Computed values

## AlSi2O5(OH) in P-1
r2SCAN+rVV10 results
energy of formation: -2.8 eV/atom
experiment: formation enthalpy -5640 kJ/mol for Al2Si4O10(OH)2 (pyrophyllite, 298.15 K)

## 15R-SiC
GGA-PBE results
density: 3.17 g/cm³
energy above competing phases: -204 meV/atom
cohesive energy: 6.41 eV/atom
experiment: density 3.21 g/cm³ (15R); SiC (phase not stated): cohesive energy 1230 kJ/mol

## microcline KAlSi3O8
r2SCAN0 results
calculated band gap: 8.0 eV

## PdAuSb4 in #14
r²SCAN results
density: 9.03 g/cm³
energy above competing phases: 0 meV/atom
cohesive energy: 3.16 eV/atom
states at Fermi level: 0.45 per eV per atom

## rhombohedral TbOF
r²SCAN results
density: 8.08 g/cm³
energy above competing phases: -39 meV/atom
experiment: TbOF (phase not stated): density 7.89 g/cm³

## GeSb2Se4 in R3m, sheet, 1 layer
rev-vdW-DF2 results
cleavage energy: 0.4 J/m2

## K2Mn3S4 in #12
r²SCAN results
volume: 23 Å³/atom

## TiW4C5 in #160
r²SCAN results
volume: 10 Å³/atom

## Cs2SnBr2Cl4 in I4/mmm
GGA-PBEsol results
bulk modulus: 11 GPa

## SmPb2Sn in #123
r²SCAN results
energy of formation: -0.4 eV/atom

## In2Sn7 in #166
r²SCAN results
volume: 27 Å³/atom

## Ce2ReIr3 in P63/mmc
GGA-PBE results
bulk modulus: 196 GPa

## Co4I3Br9 in #5, NM calculation
r2SCAN+rVV10 results
energy of formation: -0.4 eV/atom

## Rb2LiYBr6 elpasolite in Fm-3m
r²SCAN results
bulk modulus: 20 GPa

## MgCuGe in F-43m
r2SCAN, from the optical spectrum results
plasma energy of the free electrons: 7.10 eV

## Li2Po in #225
DD-r2SCANH with spin-orbit coupling results
excess of the least direct gap over the band gap by DD-r2SCANH: 0.03 eV

## NiAs-type RhTe, compare: structure
LDA results
volume in LDA: 19.10 Å³ per atom
formation energy in LDA: -0.321 eV per atom
experiment: volume 19.51 Å³/atom (diffraction)

## rock-salt ZrC in Fm-3m, at 16 GPa
GGA-PBEsol results
remark: without LO-TO splitting
top optical phonon: 494 cm-1
experiment: ZrC (Fm-3m) at ambient pressure: zone-centre TO phonon 13 THz (zone-centre optical mode, TO and LO not distinguished)

## C15 SrRh2
LDA results
volume: 18 Å³/atom

## Rb2Mn8Se9 in #12
GGA-PBE results
energy of formation: -0.6 eV/atom

## TlCo2SbO6 in #12
HSE06 results
calculated least direct gap: 3.69 eV

## Sr3SnSiSe7 in #173, temperature: 300
Boltzmann equation in PET-MAD, on a structure that the potential relaxed and DFT didn't results
mean lattice thermal conductivity at 300 K by the Boltzmann equation in a learned potential: 0.95 W/(m K)
lattice thermal conductivity in its best direction at 300 K by the Boltzmann equation in a learned potential: 1.61 W/(m K)
lattice thermal conductivity in its worst direction at 300 K by the Boltzmann equation in a learned potential: 0.63 W/(m K)
ratio of the best direction's lattice thermal conductivity to the worst's at 300 K by the Boltzmann equation in a learned potential: 2.57
mean lattice thermal conductivity with one isotope of each element at 300 K by the Boltzmann equation in a learned potential: 1.05 W/(m K)
mean width of the phonons, as a share of their frequency, at 300 K by the Boltzmann equation in a learned potential: 3.0 %

## BiMg2GaS5 in #156
DD-RSH-CAM with spin-orbit coupling results
calculated band gap: 2.0 eV

## ThNb2N4 in #12
r²SCAN results
density: 8.02 g/cm³
cohesive energy: 6.76 eV/atom
states at Fermi level: 0.42 per eV per atom